Simulation summary

Formula	Symmetry	Case	Functional	Result	measured
h-BN	P6<sub>3</sub>/mmc	at 300 K	r2SCAN+rVV10	κ<sub>ph</sub> ∥ a 350 W/m·K; lattice thermal conductivity along the b axis 350 W/m·K; κ<sub>ph</sub> ∥ c 7.6 W/m·K	thermal conductivity 602 W/(m K) (h-BN, in the basal plane, 298 K, trilayer, uncertainty 247), thermal conductivity 3.3 W/(m K) (along c, 295 K, thermoreflectance)
SrVO<sub>3</sub>Cl	Pnma	at 600 K	DFT (r2SCAN)	κ<sub>ph</sub> ∥ a 0.85 W/m·K; lattice thermal conductivity along the b axis 2.8 W/m·K; κ<sub>ph</sub> ∥ c 0.92 W/m·K	-
ThPtSn	F-43m	at 600 K	DFT (r2SCAN)	lattice contribution to the thermal conductivity 1.9 W/m·K; isotope-pure lattice thermal conductivity (LTC) 2.0 W/m·K; lattice thermal conductivity κ<sub>L</sub> for 100 nm grains 1.5 W/m·K; lattice thermal diffusivity (D<sub>lat</sub>) 1.2 mm²/s; ρc_v 1.57 MJ/(m³ K); anharmonic phonon line width in % of frequency (heat-capacity-weighted average) 2.8	-
MnSnO<sub>4</sub>	I-4m2	at 300 K	r2SCAN+U	κ<sub>ph</sub> ∥ a 16 W/m·K; lattice thermal conductivity along the b axis 16 W/m·K; κ<sub>ph</sub> ∥ c 10 W/m·K	-
CaSiTeO<sub>6</sub>	P312	at 300 K	DFT (r2SCAN)	κ<sub>ph</sub> ∥ a 17 W/m·K; lattice thermal conductivity along the b axis 17 W/m·K; κ<sub>ph</sub> ∥ c 6.1 W/m·K	-
LiAuF6	R-3	at 300 K	DFT (r2SCAN)	κ<sub>ph</sub> ∥ a 1.6 W/m·K; lattice thermal conductivity along the b axis 1.6 W/m·K; κ<sub>ph</sub> ∥ c 1.9 W/m·K	-
Al2SiS	I-42d	at 600 K	DFT (r2SCAN)	lattice contribution to the thermal conductivity 11 W/m·K; isotope-pure lattice thermal conductivity (LTC) 11 W/m·K; lattice thermal conductivity κ<sub>L</sub> for 100 nm grains 6.8 W/m·K; lattice thermal diffusivity (D<sub>lat</sub>) 5.8 mm²/s; ρc_v 1.83 MJ/(m³ K); anharmonic phonon line width in % of frequency (heat-capacity-weighted average) 2.2	-
In<sub>2</sub>MoSbO<sub>8</sub>	Cmmm	at 600 K	r2SCAN+U	lattice contribution to the thermal conductivity 11 W/m·K; isotope-pure lattice thermal conductivity (LTC) 11 W/m·K; lattice thermal conductivity κ<sub>L</sub> for 100 nm grains 7.9 W/m·K; lattice thermal diffusivity (D<sub>lat</sub>) 3.4 mm²/s; ρc_v 3.14 MJ/(m³ K); anharmonic phonon line width in % of frequency (heat-capacity-weighted average) 3.0	-
Ba3HfZr2O9	P-3m1	at 300 K	DFT (r2SCAN)	κ<sub>ph</sub> ∥ a 4.8 W/m·K; lattice thermal conductivity along the b axis 4.8 W/m·K; κ<sub>ph</sub> ∥ c 4.3 W/m·K	-
Cu<sub>3</sub>O<sub>2</sub>F<sub>2</sub>	P2<sub>1</sub>/c	at 300 K	DFT (r2SCAN)	κ<sub>ph</sub> ∥ a 4.6 W/m·K; lattice thermal conductivity along the b axis 3.7 W/m·K; κ<sub>ph</sub> ∥ c 3.3 W/m·K	-
ZnSn(BO<sub>3</sub>)<sub>2</sub>	R-3	at 300 K	DFT (r2SCAN)	lattice contribution to the thermal conductivity 10 W/m·K; isotope-pure lattice thermal conductivity (LTC) 11 W/m·K; lattice thermal conductivity κ<sub>L</sub> for 100 nm grains 6.6 W/m·K; lattice thermal diffusivity (D<sub>lat</sub>) 3.8 mm²/s; ρc_v 2.69 MJ/(m³ K); anharmonic phonon line width in % of frequency (heat-capacity-weighted average) 1.2	-
CdZn<sub>3</sub>Se<sub>4</sub>	P-4m2	at 300 K	r2SCAN+rVV10	κ<sub>ph</sub> ∥ a 8.1 W/m·K; lattice thermal conductivity along the b axis 8.1 W/m·K; κ<sub>ph</sub> ∥ c 5.8 W/m·K	-
SrCaSn<sub>2</sub>O<sub>6</sub>	Pmc2<sub>1</sub>	at 300 K	DFT (r2SCAN)	κ<sub>ph</sub> ∥ a 4.9 W/m·K; lattice thermal conductivity along the b axis 4.9 W/m·K; κ<sub>ph</sub> ∥ c 5.0 W/m·K	-
Rb3KS2	P-4m2	at 300 K	r2SCAN+rVV10	κ<sub>ph</sub> ∥ a 2.1 W/m·K; lattice thermal conductivity along the b axis 2.1 W/m·K; κ<sub>ph</sub> ∥ c 1.9 W/m·K	-
BaNiAtO6	C2, No. 5	at T = 600 K	r2SCAN+U	lattice contribution to the thermal conductivity 2.2 W/m·K; isotope-pure lattice thermal conductivity (LTC) 2.2 W/m·K; lattice thermal conductivity κ<sub>L</sub> for 100 nm grains 1.8 W/m·K; lattice thermal diffusivity (D<sub>lat</sub>) 0.87 mm²/s; ρc_v 2.50 MJ/(m³ K); anharmonic phonon line width in % of frequency (heat-capacity-weighted average) 3.9	-
monoclinic LiYO<sub>2</sub>	-	at 600 K	DFT (r2SCAN)	κ<sub>ph</sub> ∥ a 3.8 W/m·K; lattice thermal conductivity along the b axis 3.5 W/m·K; κ<sub>ph</sub> ∥ c 3.3 W/m·K	-
Ca<sub>2</sub>Mg(BO<sub>3</sub>)<sub>2</sub>	C2/m	at 300 K	DFT (r2SCAN)	κ<sub>ph</sub> ∥ a 4.0 W/m·K; lattice thermal conductivity along the b axis 4.1 W/m·K; κ<sub>ph</sub> ∥ c 3.6 W/m·K	-
YIn<sub>3</sub>S<sub>6</sub>	P2<sub>1</sub>/m	at 600 K	DFT (r2SCAN)	lattice contribution to the thermal conductivity 0.94 W/m·K; isotope-pure lattice thermal conductivity (LTC) 0.95 W/m·K; lattice thermal conductivity κ<sub>L</sub> for 100 nm grains 0.85 W/m·K; lattice thermal diffusivity (D<sub>lat</sub>) 0.51 mm²/s; ρc_v 1.87 MJ/(m³ K); anharmonic phonon line width in % of frequency (heat-capacity-weighted average) 7.9	-
NaCaIrH<sub>6</sub>	F-43m	at 300 K	DFT (r2SCAN)	lattice contribution to the thermal conductivity 8.7 W/m·K; isotope-pure lattice thermal conductivity (LTC) 8.8 W/m·K; lattice thermal conductivity κ<sub>L</sub> for 100 nm grains 5.6 W/m·K; lattice thermal diffusivity (D<sub>lat</sub>) 4.4 mm²/s; ρc_v 1.97 MJ/(m³ K)	-
Sc2TeSe2	Immm	at 300 K	r2SCAN+rVV10	κ<sub>ph</sub> ∥ a 7.2 W/m·K; lattice thermal conductivity along the b axis 7.8 W/m·K; κ<sub>ph</sub> ∥ c 4.6 W/m·K	-
double perovskite NiMnSc<sub>2</sub>O<sub>6</sub>	-	at 300 K	r2SCAN+U	κ<sub>ph</sub> ∥ a 5.0 W/m·K; lattice thermal conductivity along the b axis 5.3 W/m·K; κ<sub>ph</sub> ∥ c 4.6 W/m·K	-
TlSmW<sub>2</sub>O<sub>8</sub>	C2/c	at 600 K	DFT (r2SCAN)	lattice contribution to the thermal conductivity 1.2 W/m·K; isotope-pure lattice thermal conductivity (LTC) 1.2 W/m·K; lattice thermal conductivity κ<sub>L</sub> for 100 nm grains 1.1 W/m·K; lattice thermal diffusivity (D<sub>lat</sub>) 0.42 mm²/s; ρc_v 2.78 MJ/(m³ K); anharmonic phonon line width in % of frequency (heat-capacity-weighted average) 4.7	-
WSeS	P-6m2	at 600 K	r2SCAN+rVV10	κ<sub>ph</sub> ∥ a 52 W/m·K; lattice thermal conductivity along the b axis 52 W/m·K; κ<sub>ph</sub> ∥ c 0.64 W/m·K	-
BiMnWO<sub>6</sub>	Cc	at 600 K	r2SCAN+U	κ<sub>ph</sub> ∥ a 1.6 W/m·K; lattice thermal conductivity along the b axis 1.4 W/m·K; κ<sub>ph</sub> ∥ c 1.1 W/m·K	-